We ran PET-OMat-S+D3(BJ) (machine-learned potential) on a sheet of Bi2S3 (two layers, parallel, S over S) and found that its interlayer binding energy Eb of the two sheets is 0.177 J/m^2. When Mo3ReS8 in Imm2, #44 is calculated with PBE (remark: doubtful: it includes the strain energy of another functional's geometry), the formation energy is -0.7 eV per atom. When Hf2I3N3Zr in Pmmn, #59 is calculated with HSE06, the theoretical electronic band gap is 2.4 eV. We ran PBEsol on ordered Sn1.5Ge1.5N4 in R3, #146 and found that its formation energy is 0.1 eV per atom. We ran PBEsol, at 300 K with vibrations on B1 SSr and found that its mean atomic volume at T = 300 K from the PBEsol functional with lattice vibrations is 26.96 Å³ per atom. In experiments on it, the volume is 27.26 Å³/atom (diffraction). We ran PBE on CsLiPt in P4/nmm, #129 and found that its crystal density is 6.60 g cm⁻³, its decomposition energy ΔEd (compound minus competing phases) is 230 meV atom⁻¹ and its atomization energy per atom is 2.80 eV per atom. When BGeNaO4 in R3c, #161 is calculated with HSE06, the theoretical Eg (direct) is 5.21 eV. We ran r²SCAN on F6GePb in R-3m, #166 and found that its crystal density is 3.34 g cm⁻³, its decomposition energy ΔEd (compound minus competing phases) is 197 meV atom⁻¹ and its atomization energy per atom is 3.98 eV per atom. We ran PBEsol on Rh2YZn3 in Pmma, #51 and found that its formation energy is -0.5 eV per atom. We ran r2SCAN+rVV10 on Ag2Ca3NaO6 in Cm, #8 and found that its width of the transparency window above the lowest plasmon is 0.00 eV, its spectral width of the hyperbolic region is 1.74 eV, its C* (CIE L*C*h) is 16, its L* is 56, its colour coordinate a* is 5 and its yellowness (b*) is 16. We ran GW (G0W0@PBE) on ordered In0.5Al0.5P in P3m1, #156 and found that its theoretical electronic band gap is 2.1 eV. Measurements on In0.5Al0.5P (alloy, F-43m) find a smallest direct gap of 2.69 eV (film, 5 K). When CdCsSb in P2_13, #198 is calculated with r²SCAN, the volume is 40 Å³ per atom. When hcp Mg in P63/mmc is calculated with PBEsol, the ρ(300 K) is 4 micro-ohm cm. In the lab, Mg (P63/mmc) shows a resistivity of 4.46 μΩ cm (hcp, 273 to 293 K). We ran r2SCAN+rVV10 on Cl2PZr2 in R-3m, #166 (wavelength: 633, thickness: 10) and found that its yellowness (b*) is 1, its C* (CIE L*C*h) is 5, its α_sol (flat surface) is 48 %, its light transmittance τv of a layer of thickness 10 nm under daylight illumination is 47 %, its spectral width of the hyperbolic region is 1.37 eV and its difference in reflectivity between polarization directions at a wavelength of 633 nm is 8 points. When Fe3Th7 in P6_3mc, #186 is calculated with r²SCAN, the net magnetic moment μ is 0.0 Bohr magnetons per atom. We ran PET-OMat-S (machine-learned potential) on SrFeZrTiO6 in F-43m and found that its lowest optical-branch frequency at the BZ center (negative for an imaginary mode) is -255.8 cm^-1.